Simulation summary

Compound; Space group; System; Method; Remark; Result; lab value
Ge4SSe2Te; P2/m; -; DFT (PBEsol); -; frequency of the lowest Γ-point optical mode (negative values denote imaginary frequencies) -109.1 cm^-1; -
LiSSeY; R3m; -; DFT (PBEsol); -; "frequency of the lowest Γ-point optical mode (negative values denote imaginary frequencies) 136.5 cm^-1; ⟨ε_∞⟩ 6.730; static refractive index n(0) averaged over directions 2.594; extraordinary minus ordinary refractive index -0.243"; -
Au5Co; P4/mmm; -; r2SCAN meta-GGA; -; net spin moment 0.00 μB/atom; -
CoEuOS; P6_3mc; -; r2SCAN meta-GGA; -; "principal EFG component V_zz at the Co site 1.59 ×10²¹ V/m²; η of the EFG at Co 0.00; magnitude of e²qQ/h at the Co site 16.2 MHz; highest NQR transition frequency for Co 3.47 MHz; principal EFG component V_zz at the O site 3.30 ×10²¹ V/m²; η of the EFG at O 0.00"; -
VTc2O8; C2/m; -; r2SCAN with spin–orbit coupling; -; "V orbital moment for magnetization along [401] -0.041 μ_B; Tc orbital moment for magnetization along [401] -0.004 μ_B"; -
Ga2SbS4; P4/nnc; -; r2SCAN meta-GGA; -; "bulk/shear modulus ratio 1.20; longitudinal sound velocity 3.79 km s⁻¹; shear-wave speed c_s 2.38 km s⁻¹; average elastic wave velocity v_m 2.62 km s⁻¹; T_D 270 K; κ_min 0.57 W/mK"; -
CuLa2Mg4Ru; Amm2; -; r2SCAN meta-GGA; -; "La 5d contribution to N(E_F) in states per eV per La atom 1.15; La 4f contribution to N(E_F) in states per eV per La atom 0.12; Ru 4d contribution to N(E_F) in states per eV per Ru atom 0.66; Cu 3d contribution to N(E_F) in states per eV per Cu atom 0.075"; -
CInN2Ti4; P-6m2; -; r2SCAN meta-GGA; -; mean atomic volume 12.2 Å3/atom; -
Ag3Br; I4/mmm; -; r2SCAN meta-GGA; -; "lowest of the three principal plasma energies 0.98 eV; intermediate-to-maximum principal plasma frequency ratio 1; solar absorption efficiency of a flat surface 55 %; visible light transmittance of a film 10 nm thick 41 %; quasi-static Q_LSPR (−ε_1/ε_2) at 633 nm 0.00; reflectance (633 nm) 29 %"; -
orthorhombic Br3CsPb; -; +2% strain along [001], no Poisson relaxation; HSE06 hybrid DFT; -; computed VBM–CBM gap 3.77 eV; -
SbV2; I4/mmm; -; r2SCAN meta-GGA; -; "principal EFG component V_zz at the Sb site -9.69 ×10²¹ V/m²; η of the EFG at Sb 0.00; magnitude of e²qQ/h at the Sb site 127 MHz; highest NQR transition frequency for Sb 38.2 MHz"; -
CaTiO3; Imma; As substituting for O (4-fold site), 1 in 24; HSE06 hybrid DFT; -; "computed largest energy gap near the Fermi level 1.484 eV; computed HOMO-LUMO energy gap ΔE_HL 1.484 eV; M_tot per cell 1 μ_B; maximum site-projected spin moment 0.386 μ_B"; undoped CaTiO3 (perovskite): band gap = 3.5 eV (approximate value)
Au(111) (Fm-3m)/TiO2(101) (I4_1/amd) interface; -; -; r2SCAN+rVV10 with HSE06 band edges; this method failed a lab check: a barrier's change between two metals on one substrate; "n-type Schottky barrier height 0.291 eV; p-type Schottky barrier height 3.30 eV"; Au on TiO2: Schottky barrier for electrons = 1 eV (film, approximate, air pressure lowered to 40 mbar, current-voltage)
AsInLiPZn; Pmm2; -; HSE06 with spin-orbit coupling where it matters, averaged at 300 K; -; direction-averaged hole mass from HSE06 0.30 m₀; -
AlLa2Ni4Si3; P-4m2; (104) facet, NSP calculation; r2SCAN meta-GGA; -; surface formation energy 1.50 J/m²; -
CsLi3N4O12; R32; -; r2SCAN meta-GGA; -; "magnitude of e²qQ/h at the Li site 0.058 MHz; highest NQR transition frequency for Li 0.029 MHz"; -
WSeS/WSeTe bilayer; -; -; r2SCAN+rVV10 with HSE06 band edges; -; conduction band offset (top layer relative to the bottom layer) -0.763 eV; -
RbPSe6; Pca21; -; BLYP; it relaxed far from the starting structure; mean atomic volume 57.9 Å3/atom; volume = 28.92 Å³/atom (293 K, diffraction)
Au2CaGa2Sr; P-3m1; -; r2SCAN meta-GGA; -; computed VBM–CBM gap 0.00 eV; -
CaMnAl4; Pmma; -; r2SCAN meta-GGA; -; "average QTAIM charge of Ca 1.30 e; average QTAIM charge of Mn -2.98 e; average QTAIM charge of Al 0.42 e"; -
NPaSn; P4/nmm; -; r2SCAN meta-GGA; -; net spin moment 0.25 μB/atom; -
C12H17N4O6P; Pmn2_1; -; r2SCAN+rVV10; -; "H–O nearest-neighbor distance 0.97 angstrom; H–N nearest-neighbor distance 1.02 angstrom; C–H nearest-neighbor distance 1.08 angstrom; C–O nearest-neighbor distance 1.24 angstrom; nearest-neighbour C–C distance 1.38 angstrom; H–P nearest-neighbor distance 1.41 angstrom"; -
H6SrTi2; P-1; -; r2SCAN meta-GGA; -; mean atomic volume 10.6 Å3/atom; -
O6Sr3W; C2/m; -; r2SCAN shifted to the HSE06 gap; -; "long-wavelength refractive index 1.98; ε_∞ 3.94; refractive index at 589 nm 2.03; birefringence in the long-wavelength limit 0.026; refractive-index anisotropy at 589 nm 0.031; Abbe number 28"; -